CrCoIr₃ [No. 2]; r2SCAN; field gradient Vzz (Cr): 1.39 ×10²¹ V/m²; field gradient's asymmetry (Cr): 0.88; quadrupole coupling size (Cr): 5.03 MHz; highest NQR line (Cr): 2.82 MHz; field gradient Vzz (Co): -3.11 ×10²¹ V/m²; field gradient's asymmetry (Co): 0.20
AlAs [No. 136]; PBEsol; volume: 24.1 Å³/atom; vs experiment: AlAs (F-43m): volume = 22.67 Å³/atom (diffraction)
Sc₂Os₃Ga(0001) [No. 194], slab: large; RPBE; adsorption energy of N by RPBE: -0.63 eV; adsorption energy of O by RPBE: -0.89 eV; adsorption energy of N less that of O by RPBE: 0.26 eV
Pt₂SnSb₃ [No. 6]; r2SCAN; absorption of a small sphere in water (400 to 700 nm): 8.9 μm²/μm³; absorption of a small sphere in water (700 to 1350 nm): 4.8 μm²/μm³
K₃ScF₆ [No. 206]; r2SCAN+rVV10; net moment: 0.00 μB/atom
Zr₄VGa₃ [No. 140]; r2SCAN; magnetisation: 0.15 T; spin polarisation at Fermi level: 6 %
Ba8InGe2 [C2/m]; r2SCAN; elastic constant (C44): 11.2 GPa; elastic constant (C55): 7.3 GPa; elastic constant (C66): 13.4 GPa; elastic constant (C15): -2.1 GPa; elastic constant (C25): -3.1 GPa; elastic constant (C35): -0.1 GPa
Mg₂Ga₂Se₂S₃ [No. 164], n-type conduction; HSE06 with spin–orbit coupling; Seebeck coefficient at 300 K (doping 1e+18 per cm³): -291 μV/K; Seebeck coefficient at 300 K (doping 1e+19 per cm³): -122 μV/K; Seebeck coefficient at 300 K (doping 1e+20 per cm³): -49 μV/K
LaInS₂ [No. 194]; r2SCAN+rVV10; mean electron mass: 0.80 m_e
polar orthorhombic HfO₂, Hf vacancy diffusion, q=-4; RPA+ on r2SCAN's orbitals (remark: not checked against measurements); migration barrier (one hop, over the shortest distance, 3.41 Å): 2.97 eV
CdCl₂ [No. 166], at a temperature of 300 K; r2SCAN+rVV10; median free path (heat carriers): 18 nm; median speed (heat carriers): 2.0 km/s; median lifetime (heat carriers): 8.2 ps
Sc2GeTe4 [C2/m], (20-1) surface, ending in Te over Sc; r2SCAN+rVV10; surface energy: 0.41 J/m2